PBEsol predicts that Ag1 Al1 Cu1 (space group No. 156) has a lowest zone-center optical phonon frequency (negative if imaginary) of 83.14 cm-1, a phonon-limited basal-plane resistivity at 300 K of 7.083 μΩ-cm, a phonon-induced electrical resistivity in the c direction at 300 K of 5.953 μΩ-cm, an electron-phonon coupling strength λ of 0.335 and an electron mean free path at 300 K of 14.59 nm.
r²SCAN gives rock-salt NaCl (space group Fm-3m) a formation enthalpy of -2.09 eV per atom. In experiments on it, the formation enthalpy is -411 kJ/mol (298 K, thermochemical table).
PBE predicts that cubic Laves phase LaOs₂ has a formation enthalpy of -0.01 eV per atom.
r²SCAN predicts that Li4 Mg1 Ni1 Sn2 (space group No. 25) has a shear modulus of elasticity of 35 GPa and a modulus of elasticity of 83 GPa.
PBE predicts that NaI (space group Fm-3m) (at 0.5 GPa) has a volume of 33.8 Å³/atom. When NaI (Fm-3m) at ambient pressure is measured, the volume is 33.90 Å³/atom (diffraction).
r2SCAN+rVV10 predicts that Ba1 Br4 Pb1 (space group No. 150) has a calculated density of 5.89 g/cm3, an energy relative to competing phases of 18 meV/atom and a cohesive energy Ec of 3.66 eV per atom.
PW91 predicts that sphalerite-type CdSe (uniaxial strain ε = -1.6% along [001]) has a volume of 29.7 Å³/atom. When unstrained CdSe (P63mc) is measured, the volume is 28.05 Å³/atom (diffraction).
GW (G₀W₀@PBEsol) predicts that antifluorite Li₂Se has a theoretical lowest direct bandgap of 4.958 eV.
vdW-DF-cx gives F6 K2 Na1 Rh1 (space group No. 225) a theoretical lowest direct bandgap of 1.948 eV.
LDA gives Hf₂InC MAX phase a DOS within ~0.2 eV of EF of 0.245 states/eV per atom.
r²SCAN gives ordered Sn₀.₅Ge₀.₂₅Si₀.₂₅ (space group No. 115) (uniaxial strain ε = +2% along [001]) a volume of 28.2 Å³/atom.
r2SCAN+rVV10 gives the (0001) face of Hf2 Se1 (space group No. 164) a work function of 4.96 eV.